Computed values

With PBE, we obtain for a vanadium-for-W substitution in WSrO₄ [I4₁/amd] (with 25% vanadium) a lattice constant a of 7.758 Å, a lattice constant c of 6.872 Å, a mean distance from the doped site to its 4 nearest neighbours of 1.722 Å and a change in volume per atom of -1.109 %.
Calculations on rock-salt SnSb [Fm-3m] with r2SCAN yield a volume of 28.9 Å³/atom. In experiments on it, the volume is 28.79 Å³/atom (diffraction).
With PBEsol, we obtain for TiSiC2 [R3m] a bulk modulus of 191 GPa.
With PBEsol+DMFT at 600 K, paramagnetic, we obtain for NiDy₂KO₅ [C2/m] (remark: 4f moments left out; 4f levels left out) a largest instantaneous local moment along one axis by DMFT of 1.80 μB, a paramagnet's largest lasting local moment along one axis by DMFT of 1.7 μB and a gap of the paramagnet by DMFT of 0.6 eV.
With HSE06, we obtain for As2O [Pmn21] a calculated least direct gap of 1.64 eV.
With r2SCAN, we obtain for Al₄MoMg [F4̄3m] an energy of formation of -0.09 eV/atom.
Calculations on B1 CdS (+4.5% (001) biaxial strain) with MACE-MPA-0 (machine-learned potential) yield a volume of 22.0 Å³/atom. Experiment gives unstrained CdS (F-43m) a volume of 24.81 Å³/atom (diffraction).
With r2SCAN, we obtain for Pd₃O₄ [Pm3̄n] a density of 7.39 g/cm³, an energy above competing phases of 87 meV/atom, a cohesive energy of 3.83 eV/atom and a states at Fermi level of 0.83 per eV per atom.
With r2SCAN, we obtain for YRh2 [Fd-3m] an energy of formation of -0.77 eV/atom. As measured, it has a formation enthalpy of -196 kJ/mol (by direct-synthesis calorimetry).
With r2SCAN+U, we obtain for MnLa₂PbO₆ [R3] a density of 7.34 g/cm³.
With PBEsol, we obtain for HgLi₂GeO₄ [I4̄2m] an energy of formation of -1.59 eV/atom.
Calculations on VNa₃O₄ [Pmn2₁] with PBE yield an energy of formation of -2.17 eV/atom. Measurements on VNa3O4 (phase not stated) find a formation enthalpy of -2.28 eV/atom (298 K).